Computed values

LiAuGa₂Te₄ (I4̄, #82) by HSE06 -> computed electronic band gap 1.50 eV
NbReMo2Se8 (Pmm2), -1.5% biaxial strain in the (010) plane by HSE06 -> computed electronic band gap 0.00 eV
PtGe₃SSe₃ (Cm, #8) by PBEsol -> computed electronic band gap 0.00 eV
Sr₃Ge₂B₆O₁₆ (P1̄, #2) by GW (G0W0@r²SCAN) -> computed electronic band gap 8.05 eV
hexagonal CsCdBr₃ by DD-r²SCANH -> computed electronic band gap 5.58 eV [measured: optical gap = 4.1 eV (experimental value quoted from earlier work)]
SnTeSe (P3̄m1, #164), (4+4) SL by HSE06+D3(BJ) -> computed electronic band gap 0.00 eV
ZnCN₂ (R3̄m, #166) by HSE06 -> computed electronic band gap 3.41 eV [measured: ZnCN2 (I-42d): band gap = 4.32 eV (indirect gap)]
Sc₂SSe₂ (Immm, #71) by HSE12 -> computed electronic band gap 1.53 eV
ordered Rb₀.₅K₀.₅Se₀.₅S₀.₅ (P3m1, #156) by PBE0 -> computed electronic band gap 2.79 eV
BaY₂PdO₅ (P4/mbm, #127) by HSE06 -> computed electronic band gap 3.90 eV
rock-salt SrO, -0.8% uniaxial deformation along [111] by rev-vdW-DF2 -> computed electronic band gap 3.35 eV [measured: unstrained SrO (Fm-3m): band gap = 6.0 eV]
TaW₄Mo₃ (Pmmm, #47) by r2SCAN -> computed electronic band gap 0.00 eV
CsPbCO₃F (P6̄m2, #187) by GW (G0W0@HSE06) -> computed electronic band gap 5.81 eV [measured: band gap = 4.15 eV]
CsLiUF₈ (I4̄, #82) by r2SCAN -> computed electronic band gap 3.14 eV
Fe2OCl2 (Fddd) by HSE06 -> computed electronic band gap 3.52 eV
Sr2MnWO6 (P21/c), +2.4% biaxial strain in the (100) plane by PBEsol0 (remark: not the ground state) -> computed electronic band gap 3.47 eV
Mn2Au (I4/mmm) by r2SCAN -> computed electronic band gap 0.00 eV [measured: band gap = 0 eV (tetragonal I4/mmm, metallic, no gap)]
Cs₂InCmI₆ (Fm3̄m, #225) by HSE06 -> computed electronic band gap 2.61 eV
RbTh₂(PO₄)₃ (C2/c, #15) by HSE06 -> computed electronic band gap 6.97 eV
HgCo₄Te₄ (I4/mmm, #139) by HSE06 -> computed electronic band gap 0.00 eV
BaCuGe₃ (Fmm2, #42) by HSE06 -> computed electronic band gap 0.00 eV
In₂GaBSb₃P (Pmm2, #25) by optB88-vdW -> computed electronic band gap 0.00 eV
CsFe(SO₄)₂ (P3̄m1, #164) by HSE06 -> computed electronic band gap 3.32 eV
CaHPO₄·2H₂O (Cc, #9) by HSE06 -> computed electronic band gap 7.41 eV